MnBr2 (P-3m1): calculated and measured properties

### Lattice constant c
| source | value | notes |
|---|---|---|
| r2SCAN | 6.522 Å | calculated |
| rVV10 | 6.18 Å | calculated |
| PBE0 | 7.188 Å | calculated |
| r²SCAN+rVV10 | 6.246 Å | calculated |
| HSEsol | 6.568 Å | calculated |
| r²SCAN0 | 6.529 Å | calculated |
| PBE | 7.239 Å | calculated |
| MS2 | 6.667 Å | calculated |
| HSE06 | 7.186 Å | calculated |
| vdW-DF-cx | 6.269 Å | calculated |
| PBE+U | 7.244 Å | calculated |
| optB88-vdW | 6.218 Å | calculated |
| PBEsol | 6.509 Å | calculated |
| LDA | 6.051 Å | calculated |
| measured | 6.271 Å | CdI2 type |
| measured | 6.272 Å | CdI2 type |
| measured | 6.26 Å | - |

### Lattice constant a
| source | value | notes |
|---|---|---|
| PBE0 | 3.887 Å | calculated |
| HSE06 | 3.888 Å | calculated |
| rev-vdW-DF2 | 3.829 Å | calculated |
| PBE+U | 3.944 Å | calculated |
| LDA | 3.718 Å | calculated |
| r²SCAN+U+rVV10 | 3.861 Å | calculated |
| SCAN | 3.849 Å | calculated |
| r²SCAN0 | 3.885 Å | calculated |
| MS2 | 3.843 Å | calculated |
| PBE | 3.875 Å | calculated |
| r2SCAN | 3.863 Å | calculated |
| LAK | 3.924 Å | calculated |
| BEEF-vdW | 3.933 Å | calculated |
| PBEsol | 3.783 Å | calculated |
| measured | 3.868 Å | CdI2 type |
| measured | 3.89 Å | - |
| measured | 3.873 Å | - |

### Heat capacity at 300 K
| source | value | notes |
|---|---|---|
| r²SCAN+U+rVV10, quasi-harmonic to first order, at constant pressure, with the electrons' part, if any | 73.8 J/(K mol MnBr2) | calculated |
| measured | 75.31 J/(mol K) | heat capacity, 298 K |

### Density
| source | value | notes |
|---|---|---|
| r²SCAN+rVV10 | 4.49 g/cm³ | calculated |
| r2SCAN | 4.23 g/cm³ | calculated |
| r²SCAN+U+rVV10 | 4.42 g/cm³ | calculated |
| r²SCAN+U | 4.17 g/cm³ | calculated |
| measured | 4.385 g/cm³ | 298 K, specific gravity 25/4 C |
| measured | 4.38 g/cm³ | hexagonal |
| measured | 4.39 g/cm³ | hexagonal |

### Cohesive energy
| source | value | notes |
|---|---|---|
| r2SCAN | 3.2 eV/atom | calculated |
| r²SCAN+rVV10 | 3.36 eV/atom | calculated |
| RPA, on the r²SCAN+U+rVV10 structure | 2.91 eV/atom | calculated |
| measured | 209.4 kcal/mol, or 3.027 eV per atom | - |
| measured | 3.09 eV per atom | heats of formation |

### Formation energy
| source | value | notes |
|---|---|---|
| rev-vdW-DF2 | -0.778 eV/atom | calculated |
| LDA | -0.517 eV/atom | calculated |
| PBEsol | -0.68 eV/atom | calculated |
| r²SCAN+U+rVV10 | -1.26 eV/atom | calculated |
| HSE06 | -1.333 eV/atom | calculated |
| PBE0 | -1.345 eV/atom | calculated |
| r2SCAN | -1.24 eV/atom | calculated |
| r²SCAN+rVV10 | -1.22 eV/atom | calculated |
| SCAN | -1.151 eV/atom | calculated |
| PBE | -0.792 eV/atom | calculated |
| r²SCAN+U | -1.272 eV/atom | calculated |
| PET-OMATPES (a learned potential that was trained on r²SCAN), at its own relaxed structure and not DFT's | -1.295 eV/atom | calculated |
| PBE+U | -1.153 eV/atom | calculated |
| r²SCAN+D4 | -1.245 eV/atom | calculated |
| measured | -379.4 kJ/mol, or -1.311 eV/atom | formation enthalpy, 298 K |
| measured | -92 kcal/mol, or -1.33 eV/atom | formation enthalpy, 298 K, from Mn(s) and liquid Br2, evaluated from literature data |

### Curie-Weiss temperature
| source | value | notes |
|---|---|---|
| r²SCAN+U+rVV10 | 5.5 K | calculated |
| r²SCAN+U+rVV10 fit to orders | 6 K | calculated |
| measured | -2 K | fit 70-180 K |

### Bulk modulus
| source | value | notes |
|---|---|---|
| r²SCAN+U+rVV10 | 22 GPa | calculated |
| measured | 18.7 GPa | - |